## MoCa2O5 in C2, temp. 600 K
DFT (r2SCAN) results
lattice heat conductivity: 2.6 W m-1 K-1
isotope-pure lattice thermal conductivity (LTC): 2.6 W m-1 K-1
lattice thermal conductivity κL for 100 nm grains: 2.2 W m-1 K-1
lattice thermal diffusivity (D_lat): 1.0 mm²/s
CV: 2.55 MJ/(m³ K)
mode-heat-capacity-weighted average anharmonic linewidth as a percentage of frequency: 5.6

## phosphorus in P-3m1, temp. 300 K
r²SCAN+rVV10 results
lattice contribution to the thermal conductivity parallel to a: 120 W m-1 K-1
b-direction phonon thermal conductivity kph: 120 W m-1 K-1
c-axis phonon thermal conductivity kph: 7.2 W m-1 K-1
lab value: P (Cmce): thermal conductivity 34 W/(m K) (along c, 295 K, time-domain thermoreflectance); P (white, I-43m): thermal conductivity 0.236 W/(m K) (298 K)

## MoSnScO6 in P4_2nm, temp. 600 K
r²SCAN+U results
lattice heat conductivity: 6.4 W m-1 K-1
isotope-pure lattice thermal conductivity (LTC): 6.5 W m-1 K-1
lattice thermal conductivity κL for 100 nm grains: 4.8 W m-1 K-1
lattice thermal diffusivity (D_lat): 2.0 mm²/s
CV: 3.24 MJ/(m³ K)
mode-heat-capacity-weighted average anharmonic linewidth as a percentage of frequency: 3.8

## CdCl2-type cobalt chloride in R-3m, temp. 300 K
r²SCAN+U+rVV10 results
lattice heat conductivity: 5.9 W m-1 K-1
isotope-pure lattice thermal conductivity (LTC): 5.9 W m-1 K-1
lattice thermal conductivity κL for 100 nm grains: 4.4 W m-1 K-1
lattice thermal diffusivity (D_lat): 3.2 mm²/s
CV: 1.85 MJ/(m³ K)
mode-heat-capacity-weighted average anharmonic linewidth as a percentage of frequency: 3.1

## Hg-1223 (Hg-1223), temp. 600 K
DFT (r2SCAN) results
lattice contribution to the thermal conductivity parallel to a: 2.4 W m-1 K-1
b-direction phonon thermal conductivity kph: 2.4 W m-1 K-1
c-axis phonon thermal conductivity kph: 1.1 W m-1 K-1

## InBiBa2S5 in Cmc2_1, temp. 300 K
r²SCAN+rVV10 results
lattice contribution to the thermal conductivity parallel to a: 2.8 W m-1 K-1
b-direction phonon thermal conductivity kph: 1.0 W m-1 K-1
c-axis phonon thermal conductivity kph: 1.2 W m-1 K-1

## Pt3MgO6 in Cmmm, temp. 300 K
DFT (r2SCAN) results
lattice contribution to the thermal conductivity parallel to a: 30 W m-1 K-1
b-direction phonon thermal conductivity kph: 23 W m-1 K-1
c-axis phonon thermal conductivity kph: 38 W m-1 K-1

## ZnAgTe2 in I-42d, temp. 300 K
r²SCAN+rVV10 results
remark: metallic, and in good metals electrons carry most of the heat; the lattice part leaves out scattering by electrons, so may be too high
lattice contribution to the thermal conductivity parallel to a: 1.9 W m-1 K-1
b-direction phonon thermal conductivity kph: 1.9 W m-1 K-1
c-axis phonon thermal conductivity kph: 2.1 W m-1 K-1

## ZnCuF6 in R-3, temp. 300 K
DFT (r2SCAN) results
remark: metallic, and in good metals electrons carry most of the heat; the lattice part leaves out scattering by electrons, so may be too high
lattice heat conductivity: 5.8 W m-1 K-1
isotope-pure lattice thermal conductivity (LTC): 5.8 W m-1 K-1
lattice thermal conductivity κL for 100 nm grains: 4.5 W m-1 K-1
lattice thermal diffusivity (D_lat): 1.9 mm²/s
CV: 3.02 MJ/(m³ K)
mode-heat-capacity-weighted average anharmonic linewidth as a percentage of frequency: 3.3

## CaMnGeO4 in Pnma, at 300 K
r²SCAN+U results
lattice heat conductivity: 5.3 W m-1 K-1
isotope-pure lattice thermal conductivity (LTC): 5.4 W m-1 K-1
lattice thermal conductivity κL for 100 nm grains: 3.4 W m-1 K-1
lattice thermal diffusivity (D_lat): 2.2 mm²/s
CV: 2.39 MJ/(m³ K)
mode-heat-capacity-weighted average anharmonic linewidth as a percentage of frequency: 2.5

## La2Te4O11 in C2/c, at 300 K
DFT (r2SCAN) results
lattice heat conductivity: 1.6 W m-1 K-1
isotope-pure lattice thermal conductivity (LTC): 1.6 W m-1 K-1
lattice thermal conductivity κL for 100 nm grains: 1.3 W m-1 K-1
lattice thermal diffusivity (D_lat): 0.75 mm²/s
CV: 2.07 MJ/(m³ K)
mode-heat-capacity-weighted average anharmonic linewidth as a percentage of frequency: 3.3

## MgBeSe2 in Cm, at 300 K
DFT (r2SCAN) results
lattice contribution to the thermal conductivity parallel to a: 16 W m-1 K-1
b-direction phonon thermal conductivity kph: 21 W m-1 K-1
c-axis phonon thermal conductivity kph: 17 W m-1 K-1

## HfSr4O6 in R-3c, temp. 600 K
DFT (r2SCAN) results
lattice contribution to the thermal conductivity parallel to a: 1.5 W m-1 K-1
b-direction phonon thermal conductivity kph: 1.5 W m-1 K-1
c-axis phonon thermal conductivity kph: 2.1 W m-1 K-1

## Zr3Te in I-4, temp. 300 K
DFT (r2SCAN) results
remark: metallic, and in good metals electrons carry most of the heat; the lattice part leaves out scattering by electrons, so may be too high
lattice contribution to the thermal conductivity parallel to a: 2.7 W m-1 K-1
b-direction phonon thermal conductivity kph: 2.7 W m-1 K-1
c-axis phonon thermal conductivity kph: 4.2 W m-1 K-1

## SrLa3Mn3CrO12 in R3, at 600 K
r²SCAN+U results
lattice contribution to the thermal conductivity parallel to a: 1.5 W m-1 K-1
b-direction phonon thermal conductivity kph: 1.5 W m-1 K-1
c-axis phonon thermal conductivity kph: 1.6 W m-1 K-1

## Al2GaScS6 in C2/c, temp. 300 K
DFT (r2SCAN) results
lattice heat conductivity: 1.3 W m-1 K-1
isotope-pure lattice thermal conductivity (LTC): 1.3 W m-1 K-1
lattice thermal conductivity κL for 100 nm grains: 1.1 W m-1 K-1
lattice thermal diffusivity (D_lat): 0.71 mm²/s
CV: 1.78 MJ/(m³ K)
mode-heat-capacity-weighted average anharmonic linewidth as a percentage of frequency: 6.3

## GaInZnSe3S in P1, temp. 600 K
r²SCAN+rVV10 results
lattice heat conductivity: 3.1 W m-1 K-1
isotope-pure lattice thermal conductivity (LTC): 3.1 W m-1 K-1
lattice thermal conductivity κL for 100 nm grains: 2.0 W m-1 K-1
lattice thermal diffusivity (D_lat): 1.9 mm²/s
CV: 1.65 MJ/(m³ K)
mode-heat-capacity-weighted average anharmonic linewidth as a percentage of frequency: 2.6

## InBiTe in Pnma, temp. 600 K
r²SCAN+rVV10 results
lattice contribution to the thermal conductivity parallel to a: 0.92 W m-1 K-1
b-direction phonon thermal conductivity kph: 1.9 W m-1 K-1
c-axis phonon thermal conductivity kph: 0.55 W m-1 K-1

## Cs2Cd(SeO3)2 in R-3m, at 300 K
DFT (r2SCAN) results
lattice heat conductivity: 1.3 W m-1 K-1
isotope-pure lattice thermal conductivity (LTC): 1.3 W m-1 K-1
lattice thermal conductivity κL for 100 nm grains: 1.1 W m-1 K-1
lattice thermal diffusivity (D_lat): 0.71 mm²/s
CV: 1.81 MJ/(m³ K)
mode-heat-capacity-weighted average anharmonic linewidth as a percentage of frequency: 4.7

## AlIn3P4 in P-43m, temp. 600 K
DFT (r2SCAN) results
lattice heat conductivity: 15 W m-1 K-1
isotope-pure lattice thermal conductivity (LTC): 15 W m-1 K-1
lattice thermal conductivity κL for 100 nm grains: 5.6 W m-1 K-1
lattice thermal diffusivity (D_lat): 9.1 mm²/s
CV: 1.65 MJ/(m³ K)
mode-heat-capacity-weighted average anharmonic linewidth as a percentage of frequency: 1.3

## BeHgS2 in Pna2_1, temp. 300 K
DFT (r2SCAN) results
lattice contribution to the thermal conductivity parallel to a: 1.7 W m-1 K-1
b-direction phonon thermal conductivity kph: 1.9 W m-1 K-1
c-axis phonon thermal conductivity kph: 1.9 W m-1 K-1

## Sr6N2Te3 in I4/mmm, temp. 600 K
r²SCAN+rVV10 results
lattice heat conductivity: 1.1 W m-1 K-1
isotope-pure lattice thermal conductivity (LTC): 1.1 W m-1 K-1
lattice thermal conductivity κL for 100 nm grains: 0.97 W m-1 K-1
lattice thermal diffusivity (D_lat): 0.82 mm²/s
CV: 1.34 MJ/(m³ K)
mode-heat-capacity-weighted average anharmonic linewidth as a percentage of frequency: 6.0

## Mg2CaS3 in P-3m1, temp. 600 K
DFT (r2SCAN) results
lattice contribution to the thermal conductivity parallel to a: 3.9 W m-1 K-1
b-direction phonon thermal conductivity kph: 3.9 W m-1 K-1
c-axis phonon thermal conductivity kph: 4.1 W m-1 K-1

## yttrium oxysulfate in C2/c, temp. 600 K
DFT (r2SCAN) results
lattice contribution to the thermal conductivity parallel to a: 1.7 W m-1 K-1
b-direction phonon thermal conductivity kph: 3.0 W m-1 K-1
c-axis phonon thermal conductivity kph: 2.7 W m-1 K-1

## bulk Janus 2H-molybdenum sulfide selenide, temp. 600 K
r²SCAN+rVV10 results
lattice contribution to the thermal conductivity parallel to a: 33 W m-1 K-1
b-direction phonon thermal conductivity kph: 33 W m-1 K-1
c-axis phonon thermal conductivity kph: 1.7 W m-1 K-1

## MnZrSe3 in P21/m, at 300 K
r²SCAN+rVV10 results
lattice contribution to the thermal conductivity parallel to a: 1.2 W m-1 K-1
b-direction phonon thermal conductivity kph: 2.4 W m-1 K-1
c-axis phonon thermal conductivity kph: 1.6 W m-1 K-1

## AgLa3GeS7 in P6_3, temp. 600 K
DFT (r2SCAN) results
lattice contribution to the thermal conductivity parallel to a: 0.88 W m-1 K-1
b-direction phonon thermal conductivity kph: 0.88 W m-1 K-1
c-axis phonon thermal conductivity kph: 1.6 W m-1 K-1

## murdochite-type Ni6MnO8 in Fm-3m, at 600 K
r²SCAN+U results
lattice heat conductivity: 7.5 W m-1 K-1
isotope-pure lattice thermal conductivity (LTC): 7.6 W m-1 K-1
lattice thermal conductivity κL for 100 nm grains: 4.6 W m-1 K-1
lattice thermal diffusivity (D_lat): 1.9 mm²/s
CV: 4.01 MJ/(m³ K)
mode-heat-capacity-weighted average anharmonic linewidth as a percentage of frequency: 3.8

## high-temperature monoclinic bismuth phosphate, temp. 300 K
DFT (r2SCAN) results
lattice contribution to the thermal conductivity parallel to a: 3.0 W m-1 K-1
b-direction phonon thermal conductivity kph: 2.6 W m-1 K-1
c-axis phonon thermal conductivity kph: 4.0 W m-1 K-1

## MgAl2O4 in Cmcm, at 600 K
DFT (r2SCAN) results
lattice heat conductivity: 7.6 W m-1 K-1
isotope-pure lattice thermal conductivity (LTC): 7.6 W m-1 K-1
lattice thermal conductivity κL for 100 nm grains: 6.6 W m-1 K-1
lattice thermal diffusivity (D_lat): 1.8 mm²/s
CV: 4.35 MJ/(m³ K)
mode-heat-capacity-weighted average anharmonic linewidth as a percentage of frequency: 3.7

## CrGaS3 in C2/c, temp. 600 K
DFT (r2SCAN) results
lattice contribution to the thermal conductivity parallel to a: 2.8 W m-1 K-1
b-direction phonon thermal conductivity kph: 3.4 W m-1 K-1
c-axis phonon thermal conductivity kph: 4.4 W m-1 K-1

## Tb2Cu(SO4)2(TeO3)2 in P-1, at 600 K
DFT (r2SCAN) results
lattice heat conductivity: 1.3 W m-1 K-1
isotope-pure lattice thermal conductivity (LTC): 1.3 W m-1 K-1
lattice thermal conductivity κL for 100 nm grains: 1.2 W m-1 K-1
lattice thermal diffusivity (D_lat): 0.48 mm²/s
CV: 2.75 MJ/(m³ K)
mode-heat-capacity-weighted average anharmonic linewidth as a percentage of frequency: 6.0